Computed values

[DFT (r2SCAN)] InSc3Sr2O8 (Cm), (100) in-plane biaxial strain of +2.25%, no out-of-plane cell relaxation: lowest Γ-point phonon frequency excluding acoustic modes (imaginary reported as negative) = 72.81 cm^-1
[HSE06+D3(BJ)] C6Br6 (P21/c), on the lattice of C6Cl6 (remark: doubtful: the cell isn't fully relaxed): calculated smallest valence-to-conduction band gap at the same k-point = 3.621 eV
[DFT (PBEsol)] Be2GePbP4 (I-4): volume per atom = 18.8 Å^3/atom
[r2SCAN+U+rVV10] C8H18Cl3FeN2O6 (C2): density-of-states mass of conduction electrons = 21 m_e, effective DOS N_c (T = 300 K) = 2.5e+21 per cm³, energy of the next same-spin conduction band above the lowest conduction band = 0.02 eV, energy distance to the bottom of the conduction band of opposite spin = 1.38 eV, m_h = 14 m_e, hole density-of-states effective mass = 8.6 m_e
[the study of a defect (r2SCAN, against HSE06's band edges, with one trapped carrier's self-interaction removed)] AlLuO3 (Pnma), sodium interstitial (Na_i): defect formation energy E_f (E_F at midgap, most favorable chemical potentials) = 4.96 eV, ΔE_f of the interstitial (E_F at mid-gap, μ of the pure element) = 4.90 eV
[DFT (r2SCAN)] Au11NiSr (C2/m): Ni–Au nearest-neighbor distance = 2.67 Å, NN Au–Au separation = 2.74 Å, Sr–Au nearest-neighbor distance = 3.24 Å
[DFT (r2SCAN)] Tl3Mn4As4 (I4/mmm): r2SCAN saturation magnetization μ_0M_s = 0.00 T
[r2SCAN+rVV10] UMg2Tl2S6 (C2/m): effective hole mass along a direction tilted 3° from the c axis = 0.80 m_e, hole effective mass along b = 3.6 m_e, hole mass 3° off the bc-plane normal = 4.0 m_e
[DD-RSH-CAM] pyrite-type MgSe2, missing selenium atom (v_Se) (remark: further charges may be stable): trap level E_t − E_v (0/-2) = 2.37 eV, trap depth E_c − E_t (0/-2) = 0.66 eV
[HSE06+SOC] Sc2OSe2 (C2/m), holes: thermoelectric power (TEP) at 300 K with doping of 1e+18 per cubic centimetre = 446 uV/K, thermoelectric power (TEP) at 300 K with doping of 1e+19 per cubic centimetre = 254 uV/K, thermoelectric power (TEP) at 300 K with doping of 1e+20 per cubic centimetre = 104 uV/K, thermoelectric power (TEP) at 300 K with doping of 1e+21 per cubic centimetre = 50 uV/K
[GW (G0W0 from r2SCAN)] InTe (P-6m2): calculated energy band gap = 1.26 eV; vs experiment: InTe (I4/mcm): band gap = 0.22 eV (polycrystal, optical absorption)
[r2SCAN+rVV10] GdTlP2S6 (P2_1): T_C = 1.1 K, MFA critical temperature T_c = 2.7 K, T_CW = 2.7 K, magnon bandwidth W = 0.34 meV